{"formula": "SnCdPb6Se8", "sg": "P2/m, no. 10", "xc": "r²SCAN", "mean atomic volume [Å3/atom]": 28}
{"formula": "Al2FeLu", "sg": "Cmcm, no. 63", "xc": "GGA-PBEsol", "mean atomic volume [Å3/atom]": 17}
{"formula": "TaHfScO6", "sg": "P42nm, no. 102", "xc": "HSE", "mean atomic volume [Å3/atom]": 12}
{"formula": "NbCrInO7", "sg": "P3, no. 143", "xc": "r²SCAN+rVV10", "mean atomic volume [Å3/atom]": 13}
{"formula": "Al2Pt4ScY", "sg": "P-6m2, no. 187", "xc": "r²SCAN", "mean atomic volume [Å3/atom]": 18}
{"formula": "Ir", "sg": "P42/mnm", "observed": "Ir (Fm-3m): volume 14.15 Å³/atom (diffraction)", "xc": "r²SCAN", "mean atomic volume [Å3/atom]": 14}
{"formula": "Co3GdBa4O12", "sg": "Cm, no. 8", "xc": "r²SCAN+U", "mean atomic volume [Å3/atom]": 14}
{"formula": "CoZrAs2", "sg": "P4/nmm, no. 129", "xc": "r²SCAN", "mean atomic volume [Å3/atom]": 16}